Task: estimate the HISS result for Sc4SiPS2 [I-4m2].
Answer: calculated band gap 0.00 eV

Task: estimate the HSE06 result for ZrSi3C4 [Amm2] (cell parameters taken from TiSi3C4).
Answer: calculated band gap 1.52 eV

Q: What does HSEsol give for a (10-10) film of Mg2Ir3Sb (about 8 Å thick (on the ordered crystal's own axes), with Cd for the outermost Mg)?
A: The calculated band gap is 0.00 eV.

Task: estimate the vdW-DF-C09 result for intermetallic Ti10TaNb [C2/m] (biaxially strained by +3.6% in the (001) plane).
Answer: calculated band gap 0.00 eV

Q: What does r2SCAN+rVV10 give for PtC4O2N2H10Cl2 [P-1]?
A: The calculated band gap is 3.08 eV.

Task: estimate the HSE06 result for SnSi6CGe6 [Cm].
Answer: calculated band gap 0.00 eV

Task: estimate the HSE06 result for Mn6GePo4 [P4/nmm].
Answer: calculated band gap 0.83 eV

Task: estimate the HSE06 result for Au3Co2NiO6 [C2/m] (remark: not the ground state).
Answer: calculated band gap 0.00 eV

Task: estimate the r²SCAN result for Nd2O2S [P-3m1] (remark: 4f levels left out).
Answer: calculated band gap 3.21 eV
As measured, Nd2O2S (P-3m1) has a band gap of 4.28 eV (optical band gap).

Q: What does GW (G₀W₀@r2SCAN) give for HgI [I4/mmm] (at 0.5 GPa)?
A: The calculated band gap is 2.72 eV.
Measurements on HgI (I4/mmm) find a band gap of 2.37 eV (at 300 K, by optical absorption, on a single crystal).

Q: What does r²SCAN give for intermetallic Hf4Zr [R-3m]?
A: The calculated band gap is 0.00 eV.

Q: What does PBEsol give for Hg5ZnSe5Te [P3] (biaxially strained by +1% in the (0001) plane)?
A: The calculated band gap is 0.00 eV.

Q: What does HSE06 give for Sr2Ag4BiSb3 [P-4m2]?
A: The calculated band gap is 0.00 eV.

Q: What does TASK give for Zn2SeTe [P-4m2] (ε = +1.5% along [001], all other strain components zero)?
A: The calculated band gap is 2.28 eV.
Measurements on unstrained ZnSe0.5Te0.5 (alloy, F-43m) find a band gap of 2.12 eV.

Q: What does HSE06 give for PbGe2O6 [P4_2/mnm]?
A: The calculated band gap is 1.86 eV.

Task: estimate the DD-RSH-CAM result for Sr4SnTe5 [I4/mmm] (+1.5% uniaxial strain along [001]).
Answer: calculated band gap 1.20 eV